DFT results

NbTiY₂Si₂ (P4̄m2) was studied in r2SCAN, where its cell volume per atom equals 20.7 Å³/atom.

A sheet of AcFBrI (R3m) (1 layer) was studied in r2SCAN+D3(BJ)+SOC, where its cleavage energy E_cl equals 0.18 J m⁻².

Within r2SCAN+rVV10, Sn₂Cd₂SbAs₃ (C2) (at 600 K) is found to have a median MFP of heat-carrying phonons of 73 nm, a median v_g of heat-carrying phonons of 2.0 km s⁻¹ and a κ-weighted median phonon relaxation time of 33 ps.

Sn₂Ga₃CoY₃ (P6̄2m) was studied in r2SCAN, where its bulk modulus B equals 71 GPa.

Within HSE06, K2AgIn3Se6 (C2/c) is found to have a theoretical minimum direct band gap of 2.06 eV.

Pa₃CeK₄O₁₂ (Im3̄m) was studied in r2SCAN, where its plasma frequency equals 2.04 eV, its rms electron group velocity at E_F equals 2.55 ×10⁵ m/s and its ρλ equals 33.7 ×10⁻¹⁶ Ω m².

InAl4P3As2 (Imm2) (-3.6% biaxial strain in the (001) plane, other dimensions held) was studied in PBEsol, where its softest optical mode frequency at q = 0 (negative if unstable) equals 56.24 cm^-1.

Within r2SCAN with HSE06 band edges, Al on Zr's site in monoclinic ZrO2 (P21/c) (remark: further charges may be stable) is found to have a ZPL energy for electron capture by the 0 charge state of 4.09 eV, a Franck–Condon relaxation energy on electron trapping by the 0 charge state of 1.19 eV, an average phonon energy for electron capture in charge state 0 of 52 meV, a lower-bound estimate of the Huang–Rhys parameter S for electron trapping in charge state 0 of 22.8, a classical electron capture barrier for charge state 0 of 1.77 eV and a PL peak position for radiative electron capture by the 0 charge state of 2.90 eV.

A magnesium dopant on a scandium site in Al₇ScN₈ (Cm) was studied in DD-RSH-CAM (remark: further charges may be stable), where its emission bandwidth at 300 K for electron capture by a center of charge 0 equals 0.64 eV.

Within MS1, a neutral indium-on-yttrium antisite in In₂Pt₄YCa (P6̄m2) (32-atom cell) is found to have a DOS near E_F (about ±0.4 eV) of 0.430 states/eV per atom.

Within r2SCAN with spin–orbit coupling, Ag2ZnGeSe4 (I-4) (remark: The undoped crystal's own electrons and holes change the coefficient by 10 μV/K or more up to 10¹⁹ per cm³ at 900 K, and the second set's often at heavier doping and lower temperature too. Those values, of which some even have their sign reversed, hang on the gap, and on giving electrons and holes the same relaxation time. r2SCAN usually makes a gap too narrow. HSE06 gives these bands a gap of 1.23 eV) is found to have an undoped electrical conductivity over relaxation time along the a axis at 600 K of 0.0068 ×10¹⁸ per Ω m s, an undoped electrical conductivity over relaxation time along the a axis at 900 K of 0.11 ×10¹⁸ per Ω m s, a ratio of c-axis electrical conductivity to relaxation time at 600 K without doping of 0.0078 ×10¹⁸ per Ω m s and a ratio of c-axis electrical conductivity to relaxation time at 900 K without doping of 0.12 ×10¹⁸ per Ω m s.

a-Si₂₀.₇Al₈.₁Zr₈.₁O₄₉.₁N₁₃.₉ was studied in r2SCAN+rVV10 (remark: a learned potential made the glass; this method failed its lab check; its conductivities tend to be low), where its Allen–Feldman κ at 100 K equals 0.412 W/m·K, its Allen–Feldman κ at 150 K equals 0.602 W/m·K, its Allen–Feldman κ at 200 K equals 0.742 W/m·K, its Allen–Feldman κ at 250 K equals 0.845 W/m·K, its Allen–Feldman κ at 400 K equals 1.03 W/m·K and its Allen–Feldman κ at 500 K equals 1.09 W/m·K.

C₄H₅F₂NO₂ (P2₁/c) was studied in r2SCAN+rVV10, where its B/G equals 1.99, its v_l equals 3.83 km s⁻¹, its transverse sound velocity equals 2.10 km s⁻¹, its average speed of sound equals 2.34 km s⁻¹, its Θ_D equals 339 K and its minimum lattice thermal conductivity equals 1.1 W/m·K.

In experiments on Na2Te (Fm-3m), the volume is 32.42 Å³/atom (diffraction). antifluorite sodium telluride was studied in r2SCAN, where its cell volume per atom equals 32.1 Å³/atom.

Within r2SCAN, BiPbPd₂ (Cm) is found to have a NN Pd–Pb separation of 2.85 angstrom, a Pd–Pd nearest-neighbor distance of 2.85 angstrom and a NN Pd–Bi separation of 2.87 angstrom.

a-In₂₄Al₁₃Zn₃.₇O₅₉.₃ was studied in r2SCAN+rVV10 (remark: a learned potential made the glass), where its isochoric specific heat capacity from harmonic phonons at 100 K equals 0.181 J/g·K, its isochoric specific heat capacity from harmonic phonons at 150 K equals 0.270 J/g·K, its isochoric specific heat capacity from harmonic phonons at 200 K equals 0.340 J/g·K, its isochoric specific heat capacity from harmonic phonons at 250 K equals 0.393 J/g·K, its isochoric specific heat capacity from harmonic phonons at 300 K equals 0.433 J/g·K and its isochoric specific heat capacity from harmonic phonons at 400 K equals 0.485 J/g·K.

Within r2SCAN, AlPd₆Se₂ (I4mm) is found to have a D_calc of 8.96 g/cm3, an E_hull (compound itself excluded from the hull) of 28 meV atom⁻¹, a cohesive energy of the solid of 4.14 eV per atom and an electronic density of states at the Fermi level N(E_F) of 0.45 per eV per atom.

Within r2SCAN+U shifted to the HSE06 gap, cavoite (V₃CaO₇) is found to have a refractive index in the long-wavelength limit of 1.94, an ε_∞ of 3.76, a RI at 589 nm of 1.98, a Δn (long-wavelength limit) of 0.229, a birefringence at 589 nm of 0.240 and a V-number of 32.

Within r2SCAN, In₄LaSr (Imm2) is found to have a C11 of 86.7 GPa, a C12 of 25.2 GPa, a C13 of 44.9 GPa, a C22 of 80.2 GPa, a C23 of 32.3 GPa and a C33 of 62.1 GPa.

As measured, unstrained RhMo (phase not stated) has a band gap of 0 eV (a metal, no gap). Within HISS, RhMo (P2/m) (on the lattice of NbRh) is found to have a theoretical VBM–CBM gap of 0.00 eV.

Within r2SCAN+rVV10, BiNaCs₂ (Cmcm) is found to have an energy above hull (E_hull) of 14 meV atom⁻¹, a cohesive energy of the solid of 1.82 eV per atom, a D_calc of 4.21 g/cm3 and a formation energy with SOC of -0.515 eV per atom.

Within r2SCAN, Mn₅Zn₆Ge₃N₁₄ (P1) is found to have a bulk modulus B of 166 GPa.

Within r2SCAN+rVV10 with HSE06 band edges, cubic PbTiO₃(100) contacted by hexagonal TaB₂(101̄2) (remark: this method failed a lab check: a barrier's change between two metals on one substrate) is found to have a Φ_Bn of 0.28 eV and a Φ_Bp of 2.42 eV.

Electrons in Ca4MgF10 (I4/m) was studied in HSE06 with spin–orbit coupling, where its (S²σ/τ)_max at T = 300 K equals 3.1 ×10¹⁰ W/(m K² s), its (S²σ/τ)_max at T = 600 K equals 8.7 ×10¹⁰ W/(m K² s) and its (S²σ/τ)_max at T = 900 K equals 15 ×10¹⁰ W/(m K² s).

Within PET-OMAD-S+D3(BJ) (machine-learned potential), ZnSb2Te (R3m) is found to have a softest optical mode frequency at q = 0 (negative if unstable) of 48.06 cm^-1.

Within LDA, MoNb₃W₄ (Cm) (+1.5% biaxial strain in the (001) plane) is found to have a theoretical VBM–CBM gap of 0.00 eV.

Co₆FeGe₃ (P2₁/m) was studied in r2SCAN, where its NN Co–Ge separation equals 2.39 angstrom, its Co–Co nearest-neighbor distance equals 2.45 angstrom and its NN Fe–Co separation equals 2.45 angstrom.

a 4H-SiC channel with an a-Hf₀.₉Ca₀.₁O₁.₉ dielectric was studied in r2SCAN with hybrid band edges (remark: a learned potential made the glass), where its ΔE_v (barrier for holes) equals 2.07 eV.

K2CuTaS4 (Fddd) was studied in r2SCAN+rVV10, where its magnitude of the Cu quadrupole coupling constant equals 8.17 MHz, its highest-frequency Cu NQR line equals 4.25 MHz, its electric field gradient V_zz at Ta equals -12.0 ×10²¹ V/m², its tantalum electric field gradient (EFG) asymmetry parameter equals 0.73, its magnitude of the Ta quadrupole coupling constant equals 917 MHz and its highest-frequency Ta NQR line equals 186 MHz.

GaIn₄N₅ (R3̄m) was studied in r2SCAN+D3(BJ), where its cell volume per atom equals 11.8 Å³/atom.

Sr2RhO4 (I4/mmm) was studied in PBEsol+DMFT at 600 K, where its magnetic-ion contribution to the states at the poorer edge of the DMFT gap (0 if there is no gap or a wide band sets it) equals 0.00 %.

Within r2SCAN, Ti₂BaP₂O (P4/mmm) is found to have a C11 of 177 GPa, a C12 of 109 GPa, a C13 of 39.5 GPa, a C33 of 96.4 GPa, a C44 of 30.4 GPa and a C66 of 83.1 GPa.